triclinic C4H6LiN3O6 in P-1, triclinic
functional: r2SCAN+rVV10
energy above hull: 149 meV/atom
cohesive energy: 4.74 eV/atom
density: 1.89 g/cm³

rhombohedral AsCdO4Rb in R-3, rhombohedral
functional: r²SCAN
energy above hull: 0.0 meV/atom
cohesive energy: 3.93 eV/atom
density: 4.49 g/cm³

triclinic CuInS5Zn3 in P1, triclinic
functional: r²SCAN
energy above hull: 11 meV/atom
cohesive energy: 3.38 eV/atom
density: 4.39 g/cm³

α-magnesium hydride
functional: r²SCAN
energy above hull: 0.0 meV/atom
cohesive energy: 2.39 eV/atom
density: 1.45 g/cm³
expt.: cohesive energy 658.3 kJ/mol, or 2.274 eV per atom (298.15 K, atomisation enthalpy at 298 K), density 1.45 g/cm³

orthorhombic AuBr2Cl2K2 in Fmmm, orthorhombic
functional: r2SCAN+rVV10
energy above hull: 43 meV/atom
cohesive energy: 2.96 eV/atom
density: 3.95 g/cm³
formation energy with spin-orbit coupling: -1.350 eV/atom

monoclinic Bi2KRb2 in C2/c, monoclinic
functional: r2SCAN+rVV10
energy above hull: 44 meV/atom
cohesive energy: 1.99 eV/atom
density: 4.75 g/cm³
formation energy with spin-orbit coupling: -0.501 eV/atom

cubic AmCs2F6Na in Fm-3m, cubic
functional: r²SCAN
energy above hull: 13 meV/atom
cohesive energy: 4.37 eV/atom
density: 5.56 g/cm³
formation energy with spin-orbit coupling: -3.387 eV/atom

monoclinic CeNa2O4Rb2 in C2/m, monoclinic
functional: r²SCAN
energy above hull: 0.0 meV/atom
cohesive energy: 4.28 eV/atom
density: 4.14 g/cm³

Mo3Te4Se2 in P3m1
functional: r2SCAN+rVV10
energy above hull: 38 meV/atom
cohesive energy: 4.13 eV/atom
density: 7.16 g/cm³
formation energy with spin-orbit coupling: -0.410 eV/atom

rhombohedral Br8K3Na3Sc in R-3m, rhombohedral
functional: r2SCAN+rVV10
energy above hull: 41 meV/atom
cohesive energy: 3.31 eV/atom
density: 3.08 g/cm³

cubic Cs2LiCmI6 in Fm-3m, cubic
functional: r2SCAN+rVV10
energy above hull: 3 meV/atom
cohesive energy: 3.24 eV/atom
density: 4.99 g/cm³
net moment: 7 μB per formula unit
formation energy with spin-orbit coupling: -1.610 eV/atom

CuMg14CoO16 in Pmmm
functional: r2SCAN+U
energy above hull: 17 meV/atom
density: 4.00 g/cm³

hexagonal Cl4ErH2Pr in P-6m2, hexagonal
functional: r2SCAN+rVV10
remark: 4f levels left out
energy above hull: 31 meV/atom
density: 4.61 g/cm³

monoclinic Ca7Mn5O24SrTi3 in Cm, monoclinic
functional: r2SCAN+U
energy above hull: 22 meV/atom
density: 4.52 g/cm³

tetragonal CuMoO6Sb in P42nm, tetragonal
functional: r2SCAN+U
energy above hull: 13 meV/atom
density: 6.32 g/cm³
formation energy with spin-orbit coupling: -1.572 eV/atom

rhombohedral tin monosulfide (SnS) in R3m, rhombohedral
functional: r2SCAN+rVV10
energy above hull: 88 meV/atom
cohesive energy: 3.70 eV/atom
density: 5.10 g/cm³
formation energy with spin-orbit coupling: -0.423 eV/atom
expt.: SnS (Pnma): cohesive energy 682 kJ/mol (heats of formation), formation enthalpy -100 kJ/mol; SnS (orthorhombic, Pnma): density 5.08 g/cm³

triclinic AuF6Pd in P-1, triclinic
functional: r²SCAN
energy above hull: 53 meV/atom
cohesive energy: 2.86 eV/atom
density: 6.35 g/cm³
formation energy with spin-orbit coupling: -1.272 eV/atom

orthorhombic CuLuS4Zr in Imma, orthorhombic
functional: r²SCAN
energy above hull: 0.0 meV/atom
cohesive energy: 5.35 eV/atom
density: 5.15 g/cm³

monoclinic F10PaRb4 in C2/m, monoclinic
functional: r²SCAN
energy above hull: 21 meV/atom
cohesive energy: 4.51 eV/atom
density: 4.23 g/cm³
formation energy with spin-orbit coupling: -3.309 eV/atom

Ra2Cu(OH)6 in P21/c
functional: r2SCAN+U
energy above hull: 0.0 meV/atom
density: 5.90 g/cm³
formation energy with spin-orbit coupling: -1.639 eV/atom

cubic Ba2IrO6Ta in Fm-3m, cubic
functional: r²SCAN
energy above hull: 16 meV/atom
cohesive energy: 6.29 eV/atom
density: 9.24 g/cm³
formation energy with spin-orbit coupling: -2.682 eV/atom

cubic Cl6In2LiSc in Fm-3m, cubic
functional: r2SCAN+rVV10
energy above hull: 5 meV/atom
cohesive energy: 3.74 eV/atom
density: 3.36 g/cm³

tetragonal cesium octafluororhenate(VII) (CsReF8) in P4/nmm, tetragonal
functional: r²SCAN
energy above hull: 0.0 meV/atom
cohesive energy: 4.02 eV/atom
density: 4.95 g/cm³
formation energy with spin-orbit coupling: -2.483 eV/atom

K4BaNp3O12 in Im-3m
functional: r2SCAN+U
energy above hull: 41 meV/atom
density: 5.91 g/cm³

Li2PbGeO4 in Pmn21
functional: r²SCAN
energy above hull: 25 meV/atom
cohesive energy: 4.54 eV/atom
density: 5.94 g/cm³
formation energy with spin-orbit coupling: -1.851 eV/atom

cubic AlIrMgZr in F-43m, cubic
functional: r²SCAN
energy above hull: 53 meV/atom
cohesive energy: 5.26 eV/atom
density: 8.39 g/cm³
formation energy with spin-orbit coupling: -0.724 eV/atom

monoclinic Br6IK3 in P21/c, monoclinic
functional: r2SCAN+rVV10
energy above hull: 48 meV/atom
cohesive energy: 2.49 eV/atom
density: 3.32 g/cm³
formation energy with spin-orbit coupling: -1.182 eV/atom

triclinic CuLu2O14Po2S2 in P-1, triclinic
functional: r2SCAN+U
energy above hull: 0.0 meV/atom
density: 6.28 g/cm³
formation energy with spin-orbit coupling: -1.981 eV/atom

monoclinic ITeV in P21/m, monoclinic
functional: r2SCAN+rVV10
energy above hull: 58 meV/atom
cohesive energy: 3.61 eV/atom
density: 5.81 g/cm³
formation energy with spin-orbit coupling: -0.630 eV/atom

orthorhombic CuLuPbSSe2 in Cmcm, orthorhombic
functional: r²SCAN
energy above hull: 12 meV/atom
cohesive energy: 4.37 eV/atom
density: 7.84 g/cm³
formation energy with spin-orbit coupling: -1.145 eV/atom

orthorhombic zinc tin nitride in Pna21, orthorhombic
functional: r²SCAN
energy above hull: 0.0 meV/atom
cohesive energy: 3.67 eV/atom
density: 6.54 g/cm³
formation energy with spin-orbit coupling: -0.085 eV/atom

monoclinic AgSTeY in P21, monoclinic
functional: r2SCAN+rVV10
energy above hull: 92 meV/atom
cohesive energy: 4.57 eV/atom
density: 5.85 g/cm³
formation energy with spin-orbit coupling: -1.296 eV/atom